First-principles data

## Ba₂LuCmO₆ (space group Fm3̄m)
r2SCAN meta-GGA results
abs(ms) on Cm (SOC): 4.89 μB
total ms (with SOC): 4.85 μB per formula unit

## Ru₉Be₃O₄ (space group P3m1)
r2SCAN meta-GGA results
K0: 290 GPa

## Co₂AuAl₃ (space group P4/mmm)
r2SCAN meta-GGA results
C_abs/V of a small sphere in water (400–700 nm): 16 μm²/μm³
C_abs/V of a small sphere in water (700–1350 nm): 9.1 μm²/μm³

## rock-salt CoO
BEEF-vdW results
formation energy: -0.64 eV per atom
experimental value: formation enthalpy -237.7 kJ/mol, or -1.232 eV/atom (298 K, Kubaschewski thermochemical tables)

## Cmc21 MoP2(111) on P21/m NbSe3(001)
r2SCAN+rVV10 results
W_sep: 0.92 J/m^2
shortest nearest-neighbor distance across the interface: 2.37 Å
work function difference (MoP₂ minus NbSe₃): 0.26 eV

## Yb₂MgS₄ (space group Fd3̄m)
r2SCAN meta-GGA results
E_above_hull: 57 meV/atom
atomisation energy per atom: 4.42 eV per atom
density ρ: 4.96 g/cc
formation energy with SOC: -1.943 eV per atom

## Ba₂Sc₂P₂N (space group I4/mmm)
GGA-PBEsol results
wavenumber of the lowest-lying optical phonon at the Brillouin zone centre (negative if imaginary): 69.57 cm^-1

## TiSn₃O₈ (space group Immm), at 300 K
r2SCAN meta-GGA results
median mean free path Λ of thermal energy carriers: 54 nm
median heat-carrier speed: 3.7 km/s
τ_median of heat-conducting phonons: 13 ps

## Ag₅In₂Sn (space group I4/mmm)
r2SCAN meta-GGA results
mean atomic volume: 19.8 Å³/atom

## HgZnSe₂ (space group P4̄m2)
r2SCAN+rVV10 results
cv at 298 K: 0.226 kJ/(kg K)

## Ho₂MgGe₂ (space group P4/mbm)
r2SCAN meta-GGA results
density ρ: 7.59 g/cc
decomposition energy (negative if stable): -27 meV/atom
density of states at the Fermi energy: 0.25 per eV per atom

## La₂Pt₂Mg (space group Immm)
SevenNet-0 (machine-learned potential) results
remark: doubtful: it relaxed to a cell whose proportions differ from the given one's by over 8%
arithmetic mean of the Voigt and Reuss shear moduli: 14.45 GPa
modulus of elasticity (Hill average): 40.95 GPa
Poisson's ratio (Hill): 0.417
longitudinal sound speed in the polycrystalline material: 3.293 km/s
transverse elastic wave velocity in the polycrystal: 1.241 km/s
Debye temperature (elastic): 144.3 K

## SrCa3Hf4O12 (space group Pm), Ce on Ca's site, site 1b at 0.98 0.5 0.91
HSE06 hybrid DFT results
(2+/+) level relative to the valence band maximum: 2.26 eV
(2+/+) level's depth below the conduction band minimum: 3.81 eV
(+/0) level relative to the valence band maximum: 6.02 eV
(+/0) level's depth below the conduction band minimum: 0.05 eV

## ScTe (space group P6̄m2)
rev-vdW-DF2 results
computed band gap: 0.00 eV

## Mn5PdPt4 (space group P4/m), (210) surface
r2SCAN meta-GGA results
workfunction: 4.26 eV

## CsMnCl₃·2H₂O (space group Pcca)
r2SCAN+U results
E_above_hull: 0.0 meV/atom
density ρ: 2.89 g/cc
experimental value: density 2.89 g/cm³ (X-ray density)